Experimentally, V2As (phase not stated) has a density of 6.39 g/cm³. At the r2SCAN meta-GGA level, V2As (space group I4/mmm) shows a volumetric mass density of 6.73 g cm⁻³, an energy of cohesion of 4.62 eV per atom and a DOS at the Fermi level of 0.69 per eV per atom. According to r2SCAN meta-GGA, CaCu5-type ThFe5 has a current spin polarization P (majority minus minority) of 10 %. At the DFT-LDA level, tetragonal ordered In0.5Ga0.5P0.5As0.5 (space group P-4m2) (ε_biax = +1.5% in the (001) plane, all other strains zero) shows a strain-induced change in total energy of 5.117 meV/atom and an avg. in-plane stress (+ = tension) of 2.250 GPa. At the r2SCAN meta-GGA level, H-phase Ti2AlC (external pressure of 15 GPa) shows an electronic density of states near the Fermi level (within about 0.2 eV) of 0.322 states/eV per atom. At the MACE-MPA-0 (machine-learned potential) level, tetragonal LiPN2 (space group I-42d) (uniaxial strain ∥ [100]: +2%) shows a strain-induced change in total energy of 2.184 meV/atom and a uniaxial stress σ (positive in tension) of 3.761 GPa. According to PBEsol+DMFT at 600 K with a fixed double counting, paramagnetic, tetragonal Ta2FeB2 (space group P4/mbm) has an energy gap from paramagnetic DMFT of 0.0 eV, a largest equal-time local moment ⟨m_z²⟩^(1/2) from dynamical mean-field theory (DMFT) of 2.14 μ_B and a largest screened local moment along one axis from paramagnetic DMFT of 1.6 μ_B. According to PBE0@PBE, trigonal SrGaSiH (space group P3m1) (ε_biax = -1% in the (0001) plane) has a calculated minimum vertical band gap of 2.422 eV. Experiment gives unstrained SiO2 (P42/mnm) an optical gap of 8.75 eV (single crystal, 290 K, optical absorption threshold). According to HSE06@PBE, ideal β-cristobalite SiO2 (uniaxial strain ∥ [001]: +2.4%) has a calculated minimum vertical band gap of 7.169 eV.